| Crystal | Symmetry | Theory | V/N [Å³/atom] | observed |
|---|---|---|---|---|
| CsAuSe | P6₃/mmc, no. 194 | r²SCAN+rVV10 | 31.1 | CsAuSe (Cmcm): volume 35.34 Å³/atom (diffraction) |
| Ru₂TaSn | I4/mmm, no. 139 | DFT-r2SCAN | 16.1 | - |
| La₂Co₄SnGe₃ | P4mm, no. 99 | DFT-r2SCAN | 18.0 | - |
| strontium sulphate (SrSO₄) | F4̄3m, no. 216 | DFT-r2SCAN | 15.1 | SrSO4 (Pnma): volume 12.83 Å³/atom (diffraction) |
| LiSrIrH6 | F-43m | DFT (LDA) | 10.2 | - |
| Te₆ICl₂ | Cm, no. 8 | r²SCAN+rVV10 | 34.3 | - |
| BiAuBr₆ | P4₂/m, no. 84 | r²SCAN+rVV10 | 30.9 | BiAuBr6 (P-1): volume 31.30 Å³/atom (diffraction) |
| Zn4Te3Se | P-43m | Stillinger-Weber (force field) | 26.9 | - |
| TaPtTe5 | Cmcm | r²SCAN+rVV10 | 28.2 | - |
| half-doped lanthanum strontium manganite (SrLaMn₂O₆) | I4/mmm, no. 139 | DFT-r2SCAN | 11.4 | - |
| Ti₃Ni₂ | P3̄m1, no. 164 | DFT-PBEsol | 14.8 | - |
| Na₂ZnGeO₄ | I4̄, no. 82 | r²SCAN+rVV10 | 12.8 | Na2ZnGeO4 (Pc): volume 13.26 Å³/atom (diffraction) |